* Al2NP (space group R-3m, no. 166): PET-OMAD-S (machine-learned potential) lowest zone-center optical phonon frequency (negative if imaginary) 229.5 cm⁻¹, coefficient of linear expansion at room temperature averaged over the three principal axes 12.19 ×10⁻⁶ K⁻¹, α_⊥c(300 K) 16.09 ×10⁻⁶ K⁻¹, linear thermal expansion coefficient parallel to the c axis at room temperature 4.398 ×10⁻⁶ K⁻¹, average Grüneisen parameter at room temperature 1.986, isobaric heat capacity at room temperature 84.24 J/(mol K)
* AlB2-type VB2 (space group P6/mmm, no. 191), at a pressure of 10 GPa: PBEsol lowest zone-center optical phonon frequency (negative if imaginary) 511.9 cm⁻¹, coefficient of linear expansion at room temperature averaged over the three principal axes 4.576 ×10⁻⁶ K⁻¹, α_⊥c(300 K) 2.909 ×10⁻⁶ K⁻¹, linear thermal expansion coefficient parallel to the c axis at room temperature 7.910 ×10⁻⁶ K⁻¹, average Grüneisen parameter at room temperature 1.413, isobaric heat capacity at room temperature 43.95 J/(mol K); vs expt.: VB2 (P6/mmm) at ambient pressure: linear thermal expansion coefficient 7.6 10⁻⁶/K (300 to 1300 K), linear thermal expansion coefficient 4.7 10⁻⁶/K (in the basal plane, 300 K, high-temperature X-ray powder diffraction), linear thermal expansion coefficient 7.5 10⁻⁶/K (293 to 1273 K); VB2 (hexagonal, P6/mmm) at ambient pressure: heat capacity 48.6 J/(mol K)
* antiperovskite SnSc3C: PBEsol lowest zone-center optical phonon frequency (negative if imaginary) 145.5 cm⁻¹, coefficient of linear expansion at room temperature averaged over the three principal axes 8.187 ×10⁻⁶ K⁻¹, average Grüneisen parameter at room temperature 1.335, isobaric heat capacity at room temperature 110.30 J/(mol K), third-law entropy at 298.15 K 128.55 J/(mol K)
* hcp Re (space group P63/mmc): PBEsol lowest zone-center optical phonon frequency (negative if imaginary) 85.56 cm⁻¹, coefficient of linear expansion at room temperature averaged over the three principal axes 5.505 ×10⁻⁶ K⁻¹, α_⊥c(300 K) 6.009 ×10⁻⁶ K⁻¹, linear thermal expansion coefficient parallel to the c axis at room temperature 4.497 ×10⁻⁶ K⁻¹, average Grüneisen parameter at room temperature 2.374, isobaric heat capacity at room temperature 24.82 J/(mol K); vs expt.: linear thermal expansion coefficient 6.63 10⁻⁶/K (hcp), linear thermal expansion coefficient 6.7 10⁻⁶/K (hcp (A3), in the basal plane, 293 to 773 K), linear thermal expansion coefficient 6.25 10⁻⁶/K (along c, 293 to 1200 K), Grüneisen parameter 2.44, heat capacity 25.5 J/(mol K) (298.15 K, evaluated compilation)
* rubidium mercury oxide Rb2HgO2 (space group I4/mmm, no. 139): PET-OMAD-S (machine-learned potential) lowest zone-center optical phonon frequency (negative if imaginary) 60.75 cm⁻¹, coefficient of linear expansion at room temperature averaged over the three principal axes 28.69 ×10⁻⁶ K⁻¹, α_⊥c(300 K) 36.76 ×10⁻⁶ K⁻¹, linear thermal expansion coefficient parallel to the c axis at room temperature 12.55 ×10⁻⁶ K⁻¹, average Grüneisen parameter at room temperature 1.409, isobaric heat capacity at room temperature 117.40 J/(mol K)
* intermetallic LaPb3 (space group Pm-3m, no. 221): PET-OMAD-S (machine-learned potential) lowest zone-center optical phonon frequency (negative if imaginary) 50.79 cm⁻¹, coefficient of linear expansion at room temperature averaged over the three principal axes 25.41 ×10⁻⁶ K⁻¹, average Grüneisen parameter at room temperature 2.437, isobaric heat capacity at room temperature 104.52 J/(mol K), third-law entropy at 298.15 K 230.28 J/(mol K); vs expt.: linear thermal expansion coefficient 17.7 10⁻⁶/K (298 K, thermal expansion measured between 77 and 900 K)
* BPSe4 (space group I-4, no. 82): PET-OMAD-S (machine-learned potential) lowest zone-center optical phonon frequency (negative if imaginary) 69.04 cm⁻¹, coefficient of linear expansion at room temperature averaged over the three principal axes 6.188 ×10⁻⁶ K⁻¹, average Grüneisen parameter at room temperature 0.320, isobaric heat capacity at room temperature 128.88 J/(mol K), third-law entropy at 298.15 K 184.80 J/(mol K)
* β-cristobalite SiO2 (space group I-42d, no. 122): PET-OMAD-S (machine-learned potential) lowest zone-center optical phonon frequency (negative if imaginary) 130.5 cm⁻¹, coefficient of linear expansion at room temperature averaged over the three principal axes 13.32 ×10⁻⁶ K⁻¹, α_⊥c(300 K) 18.59 ×10⁻⁶ K⁻¹, linear thermal expansion coefficient parallel to the c axis at room temperature 2.792 ×10⁻⁶ K⁻¹, average Grüneisen parameter at room temperature 0.503, isobaric heat capacity at room temperature 45.90 J/(mol K); vs expt.: SiO2 (amorphous, quartz glass): linear thermal expansion coefficient 0.57 10⁻⁶/K; SiO2 (low quartz, P3121): linear thermal expansion coefficient 14 10⁻⁶/K (along c, 273 to 833 K); SiO2 (low tridymite): heat capacity 44.7 J/(mol K) (298 K); SiO2 (phase not stated): linear thermal expansion coefficient 13.1 10⁻⁶/K (single crystal, in the basal plane, 293 K); SiO2 (quartz, P3121): Grüneisen parameter 0.66
* yttrium scandium gallium nitride YScGaN3 (space group P3m1, no. 156): PET-OMAD-S (machine-learned potential) lowest zone-center optical phonon frequency (negative if imaginary) 94.78 cm⁻¹, coefficient of linear expansion at room temperature averaged over the three principal axes 11.07 ×10⁻⁶ K⁻¹, α_⊥c(300 K) 10.73 ×10⁻⁶ K⁻¹, linear thermal expansion coefficient parallel to the c axis at room temperature 11.76 ×10⁻⁶ K⁻¹, average Grüneisen parameter at room temperature 2.159, isobaric heat capacity at room temperature 122.64 J/(mol K)
* L12 InPt3 (space group Pm-3m, no. 221): PBEsol lowest zone-center optical phonon frequency (negative if imaginary) 103.2 cm⁻¹, coefficient of linear expansion at room temperature averaged over the three principal axes 10.09 ×10⁻⁶ K⁻¹, average Grüneisen parameter at room temperature 2.696, isobaric heat capacity at room temperature 101.20 J/(mol K), third-law entropy at 298.15 K 165.00 J/(mol K)
* L10 AuCu (space group P4/mmm): PET-OMAD-S (machine-learned potential) lowest zone-center optical phonon frequency (negative if imaginary) 145.4 cm⁻¹, coefficient of linear expansion at room temperature averaged over the three principal axes 16.95 ×10⁻⁶ K⁻¹, average Grüneisen parameter at room temperature 2.770, isobaric heat capacity at room temperature 50.32 J/(mol K), third-law entropy at 298.15 K 81.38 J/(mol K); vs expt.: AuCu (phase not stated): heat capacity 11.9 cal/(mol K) (298.15 K), standard entropy 19.1 cal/(mol K) (298.15 K); AuCu (ordered, face-centred tetragonal, P4/mmm): linear thermal expansion coefficient 13.3 10⁻⁶/K (293 K)
* hexagonal CdS: PBEsol lowest zone-center optical phonon frequency (negative if imaginary) 44.09 cm⁻¹, coefficient of linear expansion at room temperature averaged over the three principal axes 3.573 ×10⁻⁶ K⁻¹, average Grüneisen parameter at room temperature 0.425, isobaric heat capacity at room temperature 46.34 J/(mol K), third-law entropy at 298.15 K 72.84 J/(mol K); vs expt.: linear thermal expansion coefficient 4.2 10⁻⁶/K (300 to 343 K), Grüneisen parameter 0.49 (298 K), heat capacity 47.6 J/(mol K) (300 K), standard entropy 69 J/(mol K) (298 K)
* D022 Pd3Tl: PET-OMAD-S (machine-learned potential) lowest zone-center optical phonon frequency (negative if imaginary) 108.0 cm⁻¹, coefficient of linear expansion at room temperature averaged over the three principal axes 12.84 ×10⁻⁶ K⁻¹, average Grüneisen parameter at room temperature 2.384, isobaric heat capacity at room temperature 99.36 J/(mol K), third-law entropy at 298.15 K 161.24 J/(mol K)
* intermetallic NbPt2 (space group Immm, no. 71): PBEsol lowest zone-center optical phonon frequency (negative if imaginary) 107.8 cm⁻¹, coefficient of linear expansion at room temperature averaged over the three principal axes 7.505 ×10⁻⁶ K⁻¹, average Grüneisen parameter at room temperature 2.381, isobaric heat capacity at room temperature 73.98 J/(mol K), third-law entropy at 298.15 K 109.23 J/(mol K)
* indium gallium antimonide InGa2Sb3 (space group I-4m2, no. 119): PBEsol lowest zone-center optical phonon frequency (negative if imaginary) 41.08 cm⁻¹, coefficient of linear expansion at room temperature averaged over the three principal axes 6.131 ×10⁻⁶ K⁻¹, average Grüneisen parameter at room temperature 0.681, isobaric heat capacity at room temperature 144.24 J/(mol K), third-law entropy at 298.15 K 244.86 J/(mol K)
* nitratine (NaNO3): PET-OMAD-S (machine-learned potential) lowest zone-center optical phonon frequency (negative if imaginary) 72.39 cm⁻¹, coefficient of linear expansion at room temperature averaged over the three principal axes 50.54 ×10⁻⁶ K⁻¹, average Grüneisen parameter at room temperature 1.851, isobaric heat capacity at room temperature 89.90 J/(mol K), third-law entropy at 298.15 K 110.20 J/(mol K); vs expt.: heat capacity 93.1 J/(mol K) (298 K), standard entropy 116.3 J/(mol K) (298 K)
* ordered AlP0.5Sb0.5 (space group P-4m2, no. 115): PET-OMAD-S (machine-learned potential) lowest zone-center optical phonon frequency (negative if imaginary) 92.09 cm⁻¹, coefficient of linear expansion at room temperature averaged over the three principal axes 5.469 ×10⁻⁶ K⁻¹, average Grüneisen parameter at room temperature 0.711, isobaric heat capacity at room temperature 43.96 J/(mol K), third-law entropy at 298.15 K 55.54 J/(mol K)
* scheelite-type BaWO4 (space group I41/a): PBEsol lowest zone-center optical phonon frequency (negative if imaginary) 57.52 cm⁻¹, coefficient of linear expansion at room temperature averaged over the three principal axes 11.97 ×10⁻⁶ K⁻¹, average Grüneisen parameter at room temperature 1.142, isobaric heat capacity at room temperature 118.20 J/(mol K), third-law entropy at 298.15 K 156.12 J/(mol K); vs expt.: linear thermal expansion coefficient 23 10⁻⁶/K (single crystal, along c, 298.15 to 573.15 K), heat capacity 133.8 J/(mol K) (298 K), standard entropy 152 J/(mol K) (tetragonal)
* tantalum molybdenum nitride Ta2MoN3 (space group P-6m2, no. 187): PBEsol lowest zone-center optical phonon frequency (negative if imaginary) 120.9 cm⁻¹, coefficient of linear expansion at room temperature averaged over the three principal axes 5.020 ×10⁻⁶ K⁻¹, α_⊥c(300 K) 4.176 ×10⁻⁶ K⁻¹, linear thermal expansion coefficient parallel to the c axis at room temperature 6.707 ×10⁻⁶ K⁻¹, average Grüneisen parameter at room temperature 1.777, isobaric heat capacity at room temperature 116.82 J/(mol K)
* Cr3Si-type Mo3Si: PBEsol lowest zone-center optical phonon frequency (negative if imaginary) 145.5 cm⁻¹, coefficient of linear expansion at room temperature averaged over the three principal axes 5.712 ×10⁻⁶ K⁻¹, average Grüneisen parameter at room temperature 1.769, isobaric heat capacity at room temperature 91.44 J/(mol K), third-law entropy at 298.15 K 100.60 J/(mol K); vs expt.: linear thermal expansion coefficient 7.11 10⁻⁶/K (cubic), heat capacity 93 J/(mol K) (298 K), standard entropy 24.5 cal/(mol K) (A15, 298 K)
* TiRh3 (space group Pm-3m): PBEsol lowest zone-center optical phonon frequency (negative if imaginary) 171.7 cm⁻¹, coefficient of linear expansion at room temperature averaged over the three principal axes 8.201 ×10⁻⁶ K⁻¹, average Grüneisen parameter at room temperature 2.208, isobaric heat capacity at room temperature 97.48 J/(mol K), third-law entropy at 298.15 K 122.12 J/(mol K)
* intermetallic Al3Pt (space group Pm-3n, no. 223): PET-OMAD-S (machine-learned potential) lowest zone-center optical phonon frequency (negative if imaginary) 96.10 cm⁻¹, coefficient of linear expansion at room temperature averaged over the three principal axes 19.25 ×10⁻⁶ K⁻¹, average Grüneisen parameter at room temperature 2.890, isobaric heat capacity at room temperature 95.48 J/(mol K), third-law entropy at 298.15 K 133.12 J/(mol K)
* beryllium zinc sulfide BeZnS2 (space group P3m1, no. 156): PET-OMAD-S (machine-learned potential) lowest zone-center optical phonon frequency (negative if imaginary) 110.5 cm⁻¹, coefficient of linear expansion at room temperature averaged over the three principal axes 5.932 ×10⁻⁶ K⁻¹, α_⊥c(300 K) 5.845 ×10⁻⁶ K⁻¹, linear thermal expansion coefficient parallel to the c axis at room temperature 6.106 ×10⁻⁶ K⁻¹, average Grüneisen parameter at room temperature 0.729, isobaric heat capacity at room temperature 82.80 J/(mol K)
* marcasite FeTe2: PBEsol lowest zone-center optical phonon frequency (negative if imaginary) 114.3 cm⁻¹, coefficient of linear expansion at room temperature averaged over the three principal axes 9.124 ×10⁻⁶ K⁻¹, average Grüneisen parameter at room temperature 1.591, isobaric heat capacity at room temperature 71.16 J/(mol K), third-law entropy at 298.15 K 93.78 J/(mol K); vs expt.: heat capacity 17.621 cal/(mol K) (ε, 298 K), standard entropy 100.2 J/(mol K) (298.15 K, calorimetry)
* cubic BaF2: PBEsol lowest zone-center optical phonon frequency (negative if imaginary) 182.0 cm⁻¹, coefficient of linear expansion at room temperature averaged over the three principal axes 18.15 ×10⁻⁶ K⁻¹, average Grüneisen parameter at room temperature 1.698, isobaric heat capacity at room temperature 71.67 J/(mol K), third-law entropy at 298.15 K 95.46 J/(mol K); vs expt.: Grüneisen parameter 1.57 (fluorite, thermal expansion data), heat capacity 70.8 J/(mol K) (293.1 K), standard entropy 96.4 J/(mol K) (298 K)
* half-Heusler NiLuSb (space group F-43m, no. 216): PBEsol lowest zone-center optical phonon frequency (negative if imaginary) 161.1 cm⁻¹, coefficient of linear expansion at room temperature averaged over the three principal axes 10.28 ×10⁻⁶ K⁻¹, average Grüneisen parameter at room temperature 1.647, isobaric heat capacity at room temperature 72.69 J/(mol K), third-law entropy at 298.15 K 107.07 J/(mol K)
* maldonite (BiAu2), at a pressure of 4 GPa: PBEsol lowest zone-center optical phonon frequency (negative if imaginary) 17.23 cm⁻¹, coefficient of linear expansion at room temperature averaged over the three principal axes 13.34 ×10⁻⁶ K⁻¹, average Grüneisen parameter at room temperature 2.843, isobaric heat capacity at room temperature 76.74 J/(mol K), third-law entropy at 298.15 K 160.23 J/(mol K)
* Al2PAs (space group P-4m2): PET-OMAD-S (machine-learned potential) lowest zone-center optical phonon frequency (negative if imaginary) 108.4 cm⁻¹, coefficient of linear expansion at room temperature averaged over the three principal axes 3.626 ×10⁻⁶ K⁻¹, average Grüneisen parameter at room temperature 0.500, isobaric heat capacity at room temperature 86.04 J/(mol K), third-law entropy at 298.15 K 100.12 J/(mol K)
* Os (space group P63/mmc), at 3 GPa: PBEsol lowest zone-center optical phonon frequency (negative if imaginary) 170.2 cm⁻¹, coefficient of linear expansion at room temperature averaged over the three principal axes 4.502 ×10⁻⁶ K⁻¹, α_⊥c(300 K) 4.026 ×10⁻⁶ K⁻¹, linear thermal expansion coefficient parallel to the c axis at room temperature 5.454 ×10⁻⁶ K⁻¹, average Grüneisen parameter at room temperature 2.103, isobaric heat capacity at room temperature 24.14 J/(mol K); vs expt.: Os (P63/mmc) at ambient pressure: linear thermal expansion coefficient 5 10⁻⁶/K (at STP), Grüneisen parameter 2.1 (295 K, Grüneisen's first rule), heat capacity 24.8 J/(mol K) (273 to 373 K, mean over range); Os (hcp, P63/mmc) at ambient pressure: linear thermal expansion coefficient 4.9 10⁻⁶/K (in the basal plane); Os (hexagonal, P63/mmc) at ambient pressure: linear thermal expansion coefficient 5.9 10⁻⁶/K (powder, along c, 323 K, X-ray diffraction)
* HfCu2In (space group Fm-3m): PET-OMAD-S (machine-learned potential) lowest zone-center optical phonon frequency (negative if imaginary) 133.6 cm⁻¹, coefficient of linear expansion at room temperature averaged over the three principal axes 13.97 ×10⁻⁶ K⁻¹, average Grüneisen parameter at room temperature 2.078, isobaric heat capacity at room temperature 98.92 J/(mol K), third-law entropy at 298.15 K 156.36 J/(mol K)
* barium germanide BaGe (space group Cmcm, no. 63): PBEsol lowest zone-center optical phonon frequency (negative if imaginary) 70.97 cm⁻¹, coefficient of linear expansion at room temperature averaged over the three principal axes 14.96 ×10⁻⁶ K⁻¹, average Grüneisen parameter at room temperature 1.154, isobaric heat capacity at room temperature 50.08 J/(mol K), third-law entropy at 298.15 K 91.62 J/(mol K)
* Zn2CdS2Te (space group P3m1, no. 156): PBEsol lowest zone-center optical phonon frequency (negative if imaginary) 40.68 cm⁻¹, coefficient of linear expansion at room temperature averaged over the three principal axes 6.504 ×10⁻⁶ K⁻¹, α_⊥c(300 K) 7.506 ×10⁻⁶ K⁻¹, linear thermal expansion coefficient parallel to the c axis at room temperature 4.500 ×10⁻⁶ K⁻¹, average Grüneisen parameter at room temperature 0.730, isobaric heat capacity at room temperature 140.70 J/(mol K)